First-principles data

At the DFT-r2SCAN level, Sc₆SbAs₂Se₃ (No. 12) shows an elastic shear modulus of 53.6 GPa, an E-modulus of 132 GPa, a Poisson's coefficient ν of 0.23, a theoretical density of 5.05 g/cm3, a bulk modulus of elasticity of 82.3 GPa and a universal anisotropic index of 0.45. At the DFT-r2SCAN level, Ti₄GaN₂ (No. 63) shows an elastic shear modulus of 121 GPa and an E-modulus of 300 GPa. At the r2SCAN+U level, Ni₂ZrSnO₆ (No. 146) shows an elastic shear modulus of 85.2 GPa, an E-modulus of 222 GPa, a Poisson's coefficient ν of 0.31, a theoretical density of 6.27 g/cm3, a bulk modulus of elasticity of 190 GPa and a universal anisotropic index of 0.09. According to r2SCAN+U, SrNi₇Ge₁₂O₃₂ (No. 8) has an elastic shear modulus of 62 GPa and an E-modulus of 165 GPa. According to DFT-r2SCAN, NbCo4Al5 (P4/mmm) has an elastic shear modulus of 115 GPa, an E-modulus of 282 GPa, a Poisson's coefficient ν of 0.23, a theoretical density of 6.20 g/cm3, a bulk modulus of elasticity of 173 GPa and a universal anisotropic index of 0.38. At the DFT-r2SCAN level, La2RhCuAu (P21/m) shows an elastic shear modulus of 13.8 GPa, an E-modulus of 38.8 GPa, a Poisson's coefficient ν of 0.40, a theoretical density of 9.18 g/cm3, a bulk modulus of elasticity of 66.1 GPa and a universal anisotropic index of 3.1. According to DFT-r2SCAN, Y₈NiAu₂ (No. 12) has an elastic shear modulus of 21.9 GPa, an E-modulus of 58.1 GPa, a Poisson's coefficient ν of 0.33, a theoretical density of 6.58 g/cm3, a bulk modulus of elasticity of 55.3 GPa and a universal anisotropic index of 1.5. At the r2SCAN+U level, Ni₂VO₄F (No. 15) shows an elastic shear modulus of 37 GPa and an E-modulus of 99 GPa. At the DFT-r2SCAN level, Na5Li3Ti2S8 (C2/c) shows an elastic shear modulus of 17.4 GPa, an E-modulus of 44.2 GPa, a Poisson's coefficient ν of 0.27, a theoretical density of 2.17 g/cm3, a bulk modulus of elasticity of 31.6 GPa and a universal anisotropic index of 0.30. At the r2SCAN+rVV10 level, KAuH₃ (No. 65) shows an elastic shear modulus of 11 GPa and an E-modulus of 29 GPa. At the DFT-r2SCAN level, MnCoIr6 (P4/mmm) shows an elastic shear modulus of 180 GPa, an E-modulus of 449 GPa, a Poisson's coefficient ν of 0.25, a theoretical density of 19.1 g/cm3, a bulk modulus of elasticity of 300 GPa and a universal anisotropic index of 0.33. According to r2SCAN+rVV10, C₂₁H₂₈Cl₆O₃ (No. 1) has an elastic shear modulus of 6.0 GPa, an E-modulus of 15.4 GPa, a Poisson's coefficient ν of 0.29, a theoretical density of 1.58 g/cm3, a bulk modulus of elasticity of 11.5 GPa and a universal anisotropic index of 2.7. At the DFT-r2SCAN level, MoIr₇ (No. 225) shows an elastic shear modulus of 239 GPa, an E-modulus of 590 GPa, a Poisson's coefficient ν of 0.23, a theoretical density of 20.9 g/cm3, a bulk modulus of elasticity of 369 GPa and a universal anisotropic index of 0.20. According to DFT-r2SCAN, La₃Ag₂Zn₂Si₄ (No. 71) has an elastic shear modulus of 59 GPa and an E-modulus of 144 GPa. According to r2SCAN+U+rVV10, ScVO₃ (No. 73) has an elastic shear modulus of 87 GPa and an E-modulus of 228 GPa. At the DFT-r2SCAN level, GdMgAu (No. 189) shows an elastic shear modulus of 22.6 GPa, an E-modulus of 61.4 GPa, a Poisson's coefficient ν of 0.36, a theoretical density of 9.08 g/cm3, a bulk modulus of elasticity of 73.4 GPa and a universal anisotropic index of 1.5. According to DFT-r2SCAN, Li2C2 (Immm) has an elastic shear modulus of 30.2 GPa, an E-modulus of 73.6 GPa, a Poisson's coefficient ν of 0.22, a theoretical density of 1.35 g/cm3, a bulk modulus of elasticity of 41.9 GPa and a universal anisotropic index of 1.3. As measured, it has a density of 1.3 g/cm³ (orthorhombic) and a bulk modulus of 39 GPa (powder, synchrotron XRD in a diamond anvil cell). According to r2SCAN+rVV10, YBi4S7 (Cm) has an elastic shear modulus of 14.0 GPa, an E-modulus of 37.9 GPa, a Poisson's coefficient ν of 0.36, a theoretical density of 6.21 g/cm3, a bulk modulus of elasticity of 43.1 GPa and a universal anisotropic index of 0.72. At the DFT-r2SCAN level, B2 PdCu (Pm-3m) shows an elastic shear modulus of 49.9 GPa, an E-modulus of 137 GPa, a Poisson's coefficient ν of 0.37, a theoretical density of 10.7 g/cm3, a bulk modulus of elasticity of 174 GPa and a universal anisotropic index of 4.9. At the DFT-r2SCAN level, Li₂ZnGe (No. 216) shows an elastic shear modulus of 48.9 GPa, an E-modulus of 114 GPa, a Poisson's coefficient ν of 0.16, a theoretical density of 4.45 g/cm3, a bulk modulus of elasticity of 56.2 GPa and a universal anisotropic index of 0.95. As measured, Li2ZnGe (low-temperature β, Li2ZnSi type, P-3m1) has a density of 3.77 g/cm³ (X-ray density, X-ray diffraction). At the DFT-r2SCAN level, Mn6Ga2C (P4/mmm) shows an elastic shear modulus of 66.7 GPa, an E-modulus of 164 GPa, a Poisson's coefficient ν of 0.23, a theoretical density of 6.69 g/cm3, a bulk modulus of elasticity of 98.6 GPa and a universal anisotropic index of 0.44. At the DFT-r2SCAN level, TmRuSi (No. 62) shows an elastic shear modulus of 60.4 GPa, an E-modulus of 160 GPa, a Poisson's coefficient ν of 0.32, a theoretical density of 9.57 g/cm3, a bulk modulus of elasticity of 148 GPa and a universal anisotropic index of 0.52. At the DFT-r2SCAN level, Sm₂CrNiSi₄ (No. 59) shows an elastic shear modulus of 74 GPa and an E-modulus of 181 GPa. At the r2SCAN+rVV10 level, vacancy-ordered double perovskite Rb2PdBr6 (Fm-3m) shows an elastic shear modulus of 9.6 GPa, an E-modulus of 24.6 GPa, a Poisson's coefficient ν of 0.28, a theoretical density of 4.59 g/cm3, a bulk modulus of elasticity of 18.8 GPa and a universal anisotropic index of 0.53.